r²SCAN gives lithium iron arsenide (P4/nmm, tetragonal) a log-log slope of magnetic moment versus volume of 0.48 and a bulk modulus of 50.6 GPa. In the lab, it shows a bulk modulus of 57.3 GPa (powder, X-ray diffraction in a helium-loaded diamond anvil cell). r²SCAN gives Hf<sub>3</sub>MnCo<sub>8</sub> (R3m, rhombohedral) a log-log slope of magnetic moment versus volume of 1.09 and a bulk modulus of 179 GPa. r²SCAN gives Y<sub>5</sub>Ga<sub>2</sub>Sn (I4/mcm, tetragonal) a log-log slope of magnetic moment versus volume of 3.50 and a bulk modulus of 62.0 GPa. r²SCAN gives ZrFePt6 (P4/mmm) a log-log slope of magnetic moment versus volume of 0.22 and a bulk modulus of 244 GPa. r²SCAN gives HoMnGe (Pnma, orthorhombic) (remark: 4f moments left out) a log-log slope of magnetic moment versus volume of 0.60 and a bulk modulus of 83.6 GPa. r²SCAN gives Co<sub>2</sub>Ni<sub>6</sub>Pt (C2/m, monoclinic) a log-log slope of magnetic moment versus volume of 0.59 and a bulk modulus of 221 GPa. r²SCAN predicts that YCoGa<sub>3</sub> (Pm-3m, cubic) has a log-log slope of magnetic moment versus volume of 3.15 and a bulk modulus of 96.0 GPa. r²SCAN predicts that Sr<sub>5</sub>Si<sub>3</sub>F (I4/mcm, tetragonal) has a log-log slope of magnetic moment versus volume of 0.87 and a bulk modulus of 38.8 GPa.